Calculated properties

Cu2SiSe3 (Cc) by r²SCAN → vibrational entropy (50 K) 27.6 J/(mol K), vibrational entropy (100 K) 76.8 J/(mol K), vibrational entropy (200 K) 154.8 J/(mol K), vibrational entropy (298 K) 208.2 J/(mol K), vibrational entropy (600 K) 308.4 J/(mol K), vibrational entropy (1000 K) 384.0 J/(mol K)
TiAuSi2 (P4/mmm) by PBEsol+DMFT → electronic heat capacity coefficient γ 5.872 mJ/(mol K²)
Ba4N12Te (R-3) by r²SCAN → energy above hull 82 meV/atom, cohesive energy 4.53 eV/atom, states at Fermi level 0.42 per eV per atom, unenhanced Sommerfeld coefficient 16.7 mJ/(mol K²), density 4.14 g/cm³, formation energy with spin-orbit coupling -0.532 eV/atom
Y2CS (R-3m) by r²SCAN → isochoric heat capacity (50 K) 14.4 J/(mol K), isochoric heat capacity (100 K) 45.2 J/(mol K), isochoric heat capacity (200 K) 76.4 J/(mol K), isochoric heat capacity (298 K) 87.6 J/(mol K), isochoric heat capacity (600 K) 96.4 J/(mol K), isochoric heat capacity (1000 K) 98.4 J/(mol K)
amorphous Si0.355C0.645:H (38 at.% H, mass density 1.772 g cm⁻³) by r²SCAN+rVV10 (remark: a learned potential made the glass) → vibrational entropy at 300 K 0.955 k_B per atom, zero-point energy 181 meV/atom
galaxite (manganese aluminate) (MnAl2O4) by r²SCAN+U → isochoric heat capacity (50 K) 7.0 J/(mol K), isochoric heat capacity (100 K) 30.8 J/(mol K), isochoric heat capacity (200 K) 85.4 J/(mol K), isochoric heat capacity (298 K) 120.4 J/(mol K), isochoric heat capacity (600 K) 157.5 J/(mol K), isochoric heat capacity (1000 K) 168.0 J/(mol K) [experimental value: heat capacity 124.63 J/(mol K) (298 K)]
CuNi2TeO6 (P1) by r²SCAN+U → vibrational entropy (50 K) 8 J/(mol K), vibrational entropy (100 K) 38 J/(mol K), vibrational entropy (200 K) 113 J/(mol K), vibrational entropy (298 K) 180 J/(mol K), vibrational entropy (600 K) 330 J/(mol K), vibrational entropy (1000 K) 451 J/(mol K)
amorphous Co-B (13 at.% B, balance Co) by r²SCAN (remark: a learned potential made the glass) → vibrational entropy at 300 K 3.26 k_B per atom, zero-point energy 44.4 meV/atom
Sn5W8O22 (P63/m), element: Sn by r²SCAN, harmonic → ratio of the lowest phonon gap's upper edge to its lower (1 if there is no gap) by r2SCAN 1.12, zero-point energy by r2SCAN 65.5 meV per atom, vibrational entropy at 298 K by r2SCAN 735 J/(mol K), mean frequency of Sn's vibrations by r2SCAN 123 cm⁻¹, mean force constant of Sn by r2SCAN 143 N/m, root-mean-square displacement of Sn along one axis at 0 K by r2SCAN 0.0381 Å
TiTa3N6 (C2) by PET-MAD, harmonic, on a structure that the potential relaxed and DFT didn't → ratio of the lowest phonon gap's upper edge to its lower (1 if there is no gap) by a learned potential 1.07, zero-point energy by a learned potential 65.5 meV per atom, vibrational entropy at 298 K by a learned potential 205 J/(mol K)
Zr2V3Si (P63/mmc) by r²SCAN → energy above hull 93 meV/atom, cohesive energy 5.33 eV/atom, states at Fermi level 0.63 per eV per atom, unenhanced Sommerfeld coefficient 8.88 mJ/(mol K²), density 6.01 g/cm³
Ti2CoCu (P4mm), (110)-oriented surface, 4.3 Å film by PBEsol+DMFT → electronic heat capacity coefficient γ 13.816 mJ/(mol K²)
MnCuAu2 (Pmmn) by r²SCAN → energy above hull 28 meV/atom, cohesive energy 3.69 eV/atom, states at Fermi level 0.37 per eV per atom, unenhanced Sommerfeld coefficient 3.52 mJ/(mol K²), density 13.78 g/cm³, formation energy with spin-orbit coupling -0.214 eV/atom
ErYO2(SeO4) (Cc) by PET-OMat, harmonic, on a structure that the potential relaxed and DFT didn't → ratio of the lowest phonon gap's upper edge to its lower (1 if there is no gap) by a learned potential 1.41, zero-point energy by a learned potential 64.4 meV per atom, vibrational entropy at 298 K by a learned potential 197.1 J/(mol K)
Ca2Mg3Au2In (Cm) by r²SCAN → energy above hull 27 meV/atom, cohesive energy 2.90 eV/atom, states at Fermi level 0.46 per eV per atom, unenhanced Sommerfeld coefficient 8.64 mJ/(mol K²), density 5.80 g/cm³, formation energy with spin-orbit coupling -0.594 eV/atom
Sc3AuZn8 (R3m) by r²SCAN → energy above hull 49 meV/atom, cohesive energy 2.64 eV/atom, states at Fermi level 0.45 per eV per atom, unenhanced Sommerfeld coefficient 12.7 mJ/(mol K²), density 7.39 g/cm³, formation energy with spin-orbit coupling -0.370 eV/atom
Y8AuSe4S3 (R-3m) by r²SCAN → energy above hull 14 meV/atom, cohesive energy 5.44 eV/atom, states at Fermi level 0.55 per eV per atom, unenhanced Sommerfeld coefficient 20.8 mJ/(mol K²), density 5.89 g/cm³, formation energy with spin-orbit coupling -1.994 eV/atom
Y4Fe3CoB4 (P-42m), double counting: fixed, bands: pbesol, kelvin: 600 by PBEsol+DMFT at 600 K with a fixed double counting → magnetic ions' share of the states at the poorer edge of the gap by DMFT, taken as 0 if there is no gap or a wide band sets it 0.00 %, electronic heat capacity coefficient by DMFT 35 mJ/(mol K²)
MoNi3Pt4 (I4/mmm) by r²SCAN → energy above hull 55 meV/atom, cohesive energy 5.45 eV/atom, states at Fermi level 1.15 per eV per atom, unenhanced Sommerfeld coefficient 21.60 mJ/(mol K²), density 16.05 g/cm³, formation energy with spin-orbit coupling -0.159 eV/atom
La5RhTe4 (I4/mmm) by r²SCAN+rVV10 → energy above hull 40 meV/atom, cohesive energy 5.29 eV/atom, states at Fermi level 0.56 per eV per atom, unenhanced Sommerfeld coefficient 13.2 mJ/(mol K²), density 6.68 g/cm³, formation energy with spin-orbit coupling -1.584 eV/atom
Nd5Co19B6 (P6/mmm) by r²SCAN → energy above hull 72 meV/atom, states at Fermi level 0.53 per eV per atom, unenhanced Sommerfeld coefficient 37.2 mJ/(mol K²), density 8.47 g/cm³, net moment without 4f moments 18.89 μB per formula unit
Ti5NbC4 (C2/m) by r²SCAN → energy above hull 75 meV/atom, cohesive energy 6.83 eV/atom, states at Fermi level 0.58 per eV per atom, unenhanced Sommerfeld coefficient 13.6 mJ/(mol K²), density 5.13 g/cm³
Ru2Ga3 (I4/mmm) by r²SCAN → energy above hull 50 meV/atom, cohesive energy 4.57 eV/atom, states at Fermi level 0.38 per eV per atom, unenhanced Sommerfeld coefficient 4.45 mJ/(mol K²), density 9.91 g/cm³
PtZnIn (F-43m) by r²SCAN → energy above hull 74 meV/atom, cohesive energy 3.67 eV/atom, states at Fermi level 0.38 per eV per atom, unenhanced Sommerfeld coefficient 2.70 mJ/(mol K²), density 10.59 g/cm³, formation energy with spin-orbit coupling -0.463 eV/atom
La2Cu2In3 (C2/m) by r²SCAN → energy above hull 87 meV/atom, cohesive energy 3.68 eV/atom, states at Fermi level 0.52 per eV per atom, unenhanced Sommerfeld coefficient 8.61 mJ/(mol K²), density 7.49 g/cm³
Fe3As (Pm-3m) by r²SCAN → energy above hull 7 meV/atom, cohesive energy 4.27 eV/atom, states at Fermi level 0.39 per eV per atom, unenhanced Sommerfeld coefficient 3.64 mJ/(mol K²), density 7.89 g/cm³
V12As7 (P-6) by r²SCAN → energy above hull 44 meV/atom, cohesive energy 4.56 eV/atom, states at Fermi level 0.49 per eV per atom, unenhanced Sommerfeld coefficient 21.8 mJ/(mol K²), density 6.89 g/cm³
UMo13P9 (P-6m2) by r²SCAN → energy above hull 11 meV/atom, cohesive energy 5.34 eV/atom, states at Fermi level 0.45 per eV per atom, unenhanced Sommerfeld coefficient 24.2 mJ/(mol K²), density 8.70 g/cm³, formation energy with spin-orbit coupling -0.600 eV/atom
GdCuZn2 (Cmcm) by r²SCAN → energy above hull 15 meV/atom, cohesive energy 3.04 eV/atom, states at Fermi level 0.49 per eV per atom, unenhanced Sommerfeld coefficient 4.64 mJ/(mol K²), density 8.35 g/cm³
gallium(II) sulfide (GaS) (R3m) by r²SCAN+rVV10 → vibrational entropy (50 K) 5.6 J/(mol K), vibrational entropy (100 K) 17.4 J/(mol K), vibrational entropy (200 K) 39.8 J/(mol K), vibrational entropy (298 K) 56.6 J/(mol K), vibrational entropy (600 K) 89.4 J/(mol K), vibrational entropy (1000 K) 114.4 J/(mol K) [experimental value: GaS (P63/mmc): standard entropy 57.1 J/(mol K) (298 K, low-temperature calorimetry)]
La13Mg2 (P-1) by r²SCAN → energy above hull 29 meV/atom, cohesive energy 3.65 eV/atom, states at Fermi level 1.23 per eV per atom, unenhanced Sommerfeld coefficient 43.4 mJ/(mol K²), density 5.76 g/cm³
Na4CuO3 (Cc) by harmonic phonons (r²SCAN+U, with PBEsol+U's Born charges) → ratio of the lowest phonon gap's upper edge to its lower (1 if there is no gap) by r2SCAN+U 1.15, zero-point energy by r2SCAN+U 48.0 meV per atom, vibrational entropy at 298 K by r2SCAN+U 205.6 J/(mol K), harmonic heat capacity at 298 K by r2SCAN+U 172.0 J/(mol K)